| formula | space group | case | functional | remark | result | experiment |
|---|---|---|---|---|---|---|
| GeOSe2Sr | P212121 | - | r2SCAN+rVV10 | - | theoretical energy gap 2.8 eV | band gap = 3.16 eV (UV-vis diffuse reflectance) |
| ScNi2B2C | I4/mmm | - | GGA-PBEsol | - | Debye temperature derived from elastic moduli 572.7 K | - |
| Ag3Au12Zn | P4/mmm | - | r²SCAN | - | perceptual lightness L* 89; color coordinate a* 6; b* value 31; metric chroma C*ab 32 | - |
| Co2Ni7 | P-31m | (11-20) surface plane, slab thickness = 6.4 Å | HSE06 | doubtful: it includes the strain energy of another functional's geometry | γ_surf 1.9 J/m2 | - |
| Nb2V | Cmmm | - | r²SCAN | - | lowest zone-centre optic mode frequency (negative when imaginary) 117.0 cm⁻¹ | - |
| F5K2OV | Cm | - | r²SCAN | - | energy above the hull (EAH) 45 meV atom⁻¹; cohesive energy (E_coh) 4.51 eV per atom; calculated density 2.70 g cm⁻³ | - |
| Ag3InSr4 | Pmm2 | - | r²SCAN | - | density of states at the Fermi energy 0.69 per eV per atom | - |
| rhombohedral NaYS2(10-11)/tetragonal Bi2O2Se(101) interface | - | - | r2SCAN+rVV10 with HSE06 band edges | - | VBM of NaYS2 relative to Bi2O2Se -1.05 eV | - |
| O7P2Sb | Pna21 | - | r²SCAN | - | per-atom electron population of the occupied O(2p) states 5.0; VBM-referenced center of mass of the occupied O 2p partial DOS -3.89 eV | - |
| F4K2OTe | Cmcm | - | HSE06 | - | theoretical minimum direct band gap 6.55 eV | - |
| PtNO2F6 | Cmmm | - | HSE06+D3(BJ) | doubtful: it relaxed to a cell whose proportions differ from the given one's by over 8% | lowest zone-centre optic mode frequency (negative when imaginary) -553.5 cm⁻¹ | - |
| PbFeP2O7 | P21/c | - | r2SCAN+U | - | phonon cutoff frequency 1176 cm⁻¹; maximum ωLO(Γ) 1172 cm⁻¹; mean phonon frequency 459 cm⁻¹; θD (from mean phonon frequency) 881 K; largest gap in the vibrational density of states (VDOS) 165 cm⁻¹; zero-point energy (ZPE) 85.4 meV atom⁻¹ | - |
| Y6SiS5 | C2/m | - | r²SCAN | - | cell volume per atom 22 Å^3/atom | - |
| KMnSb | P4/nmm | at 300 K | r2SCAN+rVV10 | - | 50% thermal conductivity accumulation frequency at 100 nm grain size 54 cm⁻¹; 90% thermal conductivity accumulation frequency at 100 nm grain size 117 cm⁻¹ | - |
| P2S8Sr3 | R-3c | - | r2SCAN+rVV10 | - | rms thermal displacement of Sr atoms parallel to c at 298 K 0.124 Å; r.m.s. amplitude of thermal vibration of Sr transverse to the c-axis at T = 298 K 0.138 Å; rms thermal displacement of P atoms parallel to c at 298 K 0.115 Å; r.m.s. amplitude of thermal vibration of P transverse to the c-axis at T = 298 K 0.127 Å; rms thermal displacement of S atoms parallel to c at 298 K 0.131 Å; r.m.s. amplitude of thermal vibration of S transverse to the c-axis at T = 298 K 0.139 Å | - |
| lukkulaisvaaraite (Ag2Pd14Te9) | - | - | r²SCAN | - | average Bader volume of Ag 17.2 Å^3; average Bader volume of Pd 17.6 Å^3; average Bader volume of Te 23.0 Å^3 | - |
| AuCuLi8 | I41/a | +0.5% isotropic strain within the (001) plane | LDA+SOC | - | cell volume per atom 15 Å^3/atom | - |
| Hf5Ir2Sb | I4/mcm | - | r²SCAN | - | formation energy per atom -0.7 eV per atom | - |
| six-layer hexagonal barium ruthenate | - | (0001) surface plane, outermost layer Ru, subsurface 3 O | r²SCAN | - | work function Φ 4.2 eV | - |
| Ti6GaSi | P-6m2 | - | TM | - | cell volume per atom 16 Å^3/atom | - |
| Ba4HfO12Ti3 | I4mm | (100) surface plane, outermost layer Ba4O4, subsurface HfTi3O8, from the bulk band edges | HSE06 | - | surface EA 0.2 eV | - |
| cobalt mononitride | Fm-3m | - | LAK | - | theoretical energy gap 0.0 eV | - |
| C12H36Cl12O6S6Tc3 | P-1 | under 3 GPa pressure | LDA | - | largest local spin magnetic moment μ_spin 2.183 μB | - |
| Al2AuCuTe4 | Pmn21 | - | HSE06 | - | theoretical minimum direct band gap 1.45 eV; theoretical band gap with SOC 1.30 eV; theoretical minimum direct band gap with spin-orbit coupling 1.30 eV | - |